Simulation summary

Crystal, Space group, System, Method, Result, measured
thallium(III) bromide, #166, -, r2SCAN+rVV10, mass density 6.00 g/cc; energy above the lowest-energy combination of other phases 91 meV/atom; cohesive energy of the solid 2.18 eV atom⁻¹, -
wurtzite ZnO, P63mc, "+3.6% biaxial strain in the (0001) plane, other dimensions held", GGA-PBEsol, mean nearest-neighbour (NN) spacing 2.017 Å; shortest O nearest-neighbour distance 2.017 Å; longest O–X distance (X = first-shell neighbor) 2.021 Å, -
Ag3 Cu1 Dy1 Sc1, #99, -, "PBEsol, Reuss's bound at 300 K", bulk modulus in the Reuss approximation at 300 K calculated with the PBEsol functional 92.2 GPa, -
InOOH-type scandium oxyhydroxide, -, -, optB86b-vdW, mass density 3.42 g/cc; energy above the lowest-energy combination of other phases 9 meV/atom, "ScO(OH) (orthorhombic, Cmcm): density 3020 kg/m³"
Cu1 Te2 Tl1, #129, -, r2SCAN+rVV10, mass density 7.77 g/cc; energy above the lowest-energy combination of other phases 25 meV/atom; cohesive energy of the solid 3.03 eV atom⁻¹; density of states at the Fermi level 0.53 per eV per atom, -
GaAl2P2Sb, I-4m2, -, HSE06@PBE, theoretical band gap 1.61 eV, -
B2 MgAu, Pm-3m, -, GGA-PBEsol, B0 94 GPa, -
Ba1 Br2 Cl4, #12, -, "r2SCAN, of the electrons alone, at long wavelengths", optical anisotropy Δn 0.945, -
Ba4 S3 Te1, #221, -, GGA-PBE, energy relative to the composition-weighted average of BaS and BaTe in their Fm-3m forms 70.45 meV/atom, -
K2 O6 P1 Sb1, #63, -, r²SCAN, average volume per atom 15.8 Å3/atom, K2 O6 P1 Sb1 (Pnma): volume 15.32 Å³/atom (diffraction)
t-zirconia, -, "+3% uniaxial strain along [110], other dimensions held", GGA-PBEsol, theoretical band gap 3.67 eV, "unstrained ZrO2 (tetragonal, P42/nmc): band gap 5.8 eV"
Sb6 Se2 Te7, #12, "free-standing 2D crystal, 1 layer", PET-OMat-S+D3(BJ) (machine-learned potential), cleavage energy 0.39 J m-2, -
CoNi, P63/mmc, -, r²SCAN, shear modulus 95 GPa, "CoNi (fcc, Fm-3m): shear modulus 69.6 GPa"
Ag1 Br6 Ga1 Rb2, #225, -, HSEsol, theoretical minimum direct energy gap 1.00 eV; mass density 4.60 g/cc; energy above the lowest-energy combination of other phases 77 meV/atom, -
zinc blende copper(I) chloride, -, -, HSE, theoretical band gap 2.44 eV, band gap 3.4 eV (direct)
lithium azide, #166, -, r²SCAN, electron effective mass 1.60 mₑ, -